r²SCAN predicts that Hf<sub>2</sub>V<sub>3</sub>Ru intermetallic in P6<sub>3</sub>/mmc has a density of 10.50 g/cc, an energy above the convex hull of competing phases of -36 meV atom⁻¹, a cohesion energy of 5.83 eV atom⁻¹ and a total density of states (TDOS) at E<sub>F</sub> of 0.60 per eV per atom.
r2SCAN+rVV10 gives CdZnP<sub>2</sub>S<sub>6</sub> in C2 an effective hole mass m<sub>h</sub>* along the direction of largest mass of 5.407 m_0 and a separation ΔE between the top valence band and the next lower band at the hole band edge of 0.62 eV.
r²SCAN gives LaOS in C2/m a density of 5.29 g/cc and an energy above the convex hull of competing phases of 36 meV atom⁻¹.
linear response in PBEsol predicts that BaMg2PdPt in I4mm has an electron-phonon coupling strength of 0.21.
GGA-PBE predicts that sodium nitrate (NaNO<sub>3</sub>) in R3m has an atomic volume of 13.0 Å^3/atom. Measurements on NaNO3 (R-3c) find a volume of 12.50 Å³/atom (diffraction).
r²SCAN predicts that Gd7Pd3 in P63mc has a net magnetic moment μ of 5.51 μ_B/atom.
SevenNet-0 (machine-learned potential) predicts that hafnium zirconium nitride (HfZrN<sub>2</sub>) in P4/nmm has a wavenumber of the lowest-lying optical phonon at the Brillouin zone centre (negative if imaginary) of 75.09 cm-1.
G₀W₀@r2SCAN predicts that lithium strontium arsenide (LiSrAs) in Pnma has a lowest direct QP gap from one-shot GW starting from r2SCAN of 2.15 eV and a smallest vertical gap minus band gap by single-shot GW on r2SCAN orbitals of 0.00 eV.
r²SCAN gives thallium yttrium tin sulfide (TlYSn<sub>2</sub>S<sub>4</sub>) in R3m a net magnetic moment μ of 0.00 μ_B/atom.
DD-r2SCANH with spin-orbit coupling predicts that AlTaO4 in Cmmm has a calculated band gap E<sub>g</sub> of 4.45 eV.
r²SCAN gives scandium nickel palladium silicide (ScNiPdSi<sub>3</sub>) in I4/mmm a density of 5.45 g/cc, an energy above the convex hull of competing phases of 3 meV atom⁻¹, a cohesion energy of 5.16 eV atom⁻¹ and a total density of states (TDOS) at E<sub>F</sub> of 0.41 per eV per atom.
r2SCAN+rVV10 gives LiAg3O2 in Ibam a formation energy of -0.67 eV atom⁻¹.
r²SCAN gives NbMoNi<sub>6</sub> intermetallic in Pmm2 a density of 9.53 g/cc, an energy above the convex hull of competing phases of -3 meV atom⁻¹, a cohesion energy of 5.17 eV atom⁻¹ and a total density of states (TDOS) at E<sub>F</sub> of 0.67 per eV per atom.
r²SCAN predicts that lanthanum tantalate (LaTaO<sub>4</sub>) in P2/c has a clamped-ion permittivity ε<sub>∞</sub> computed with the r2SCAN functional of 4.33. In experiments on LaTaO4 (monoclinic P21/c), the electronic permittivity is 4.63 (ceramic, 300 K, infrared reflectivity fit).
r²SCAN gives Li<sub>2</sub>ZnGa<sub>2</sub> intermetallic in R-3m a formation energy of -0.21 eV atom⁻¹.
r²SCAN predicts that IrBrF5 in P-1 has a formation energy of -1.37 eV atom⁻¹.
isotropic Eliashberg theory in PBEsol gives BaPtSi3 in I4mm a superconducting T<sub>c</sub> within the isotropic approximation to Eliashberg theory of 1.0 K. As measured, it has a superconducting temperature of 2.25 K (on a polycrystal).
PET-OMAD-S (machine-learned potential) predicts that Hg<sub>2</sub>ZnS<sub>2</sub>Se in P3m1 (on the lattice of Cd2ZnS2Se) has a Hill shear modulus of 17.64 GPa, an E<sub>Hill</sub> of 48.33 GPa, an elastic stiffness c11 of 84.54 GPa, an elastic stiffness c12 of 45.80 GPa, an elastic stiffness c13 of 47.86 GPa and an elastic stiffness c33 of 112.3 GPa.
r2SCAN+U gives iron vanadium oxide (Fe<sub>7</sub>V<sub>3</sub>O<sub>16</sub>) in Cm an atomic volume of 10.7 Å^3/atom.
G₀W₀@r2SCAN gives RhSCl in F-43m a lowest direct QP gap from one-shot GW starting from r2SCAN of 2.05 eV and a smallest vertical gap minus band gap by single-shot GW on r2SCAN orbitals of 0.00 eV.
r²SCAN gives scandium boride (Sc<sub>2</sub>B) in R-3m a smallest principal plasma frequency of 1.84 eV, a largest principal plasma frequency of 2.97 eV, an rms Fermi velocity of 1.91 10⁵ m/s, a ρ<sub>0λ</sub> of 15.8 10⁻¹⁶ Ω m², a ρ × λ (best axis) of 12.9 10⁻¹⁶ Ω m² and a ρ × λ (worst-case axis) of 29.4 10⁻¹⁶ Ω m².
rev-vdW-DF2 gives wurtzite silicon carbide (-0.75% uniaxial strain along [11-20]) a calculated band gap E<sub>g</sub> of 2.31 eV. Experiment gives unstrained SiC (2H, P63mc) a band gap of 3.3 eV (indirect).
GGA-PBE predicts that titanium chromium hydride (Ti<sub>2</sub>CrH<sub>6</sub>) in P-3m1 has a density of 4.19 g/cc, an energy above the convex hull of competing phases of 20 meV atom⁻¹, a cohesion energy of 3.45 eV atom⁻¹ and a total density of states (TDOS) at E<sub>F</sub> of 0.30 per eV per atom.
the learned potential PET-MAD, at its own relaxed structure and not DFT's predicts that sodium copper germanide (NaCuGe) in Cmcm has an equilibrium volume V<sub>0</sub> from a machine-learned potential of 16.70 Å^3/atom, a formation energy predicted by a machine-learning potential of -0.055 eV atom⁻¹ and an energy with respect to competing phases using a machine-learning interatomic potential of 89 meV atom⁻¹.
GGA-PBE gives HfTa2Ge in I41/amd a density of 13.67 g/cc, an energy above the convex hull of competing phases of 28 meV atom⁻¹, a cohesion energy of 6.99 eV atom⁻¹ and a total density of states (TDOS) at E<sub>F</sub> of 0.59 per eV per atom.
GGA-PBE predicts that a neutral cobalt monovacancy in chromium iron cobalt silicide (CrFeCoSi) in F-43m (32-atom cell, from the pure elements) (remark: doubtful) has an E<sub>form</sub> of 1.16 eV.
DD-r2SCANH with spin-orbit coupling gives NbSe<sub>2</sub>I<sub>2</sub> in C2/m a calculated band gap E<sub>g</sub> of 2.02 eV.
r²SCAN gives thallium strontium chloride (Tl<sub>2</sub>SrCl<sub>4</sub>) in I4/mmm a density of 5.18 g/cc, an energy above the convex hull of competing phases of 36 meV atom⁻¹ and a cohesion energy of 3.46 eV atom⁻¹.
r²SCAN predicts that barium strontium zirconium oxide (Ba<sub>2</sub>SrZr<sub>2</sub>O<sub>7</sub>) in I4/mmm has a net magnetic moment μ of 0.00 μ_B/atom.
r²SCAN predicts that lithium zinc phosphide (LiZnP) in F-43m has a density of 3.69 g/cc and an energy above the convex hull of competing phases of -132 meV atom⁻¹.
r2SCAN+rVV10 predicts that tin(IV) chloride (SnCl<sub>4</sub>) in P-43m has a net magnetic moment μ of 0.00 μ_B/atom.
GGA-PBEsol gives the (110) surface of L10 NiFe (10.7 Å film) a max. atomic spin moment m<sub>s</sub> of 2.994 Bohr magnetons.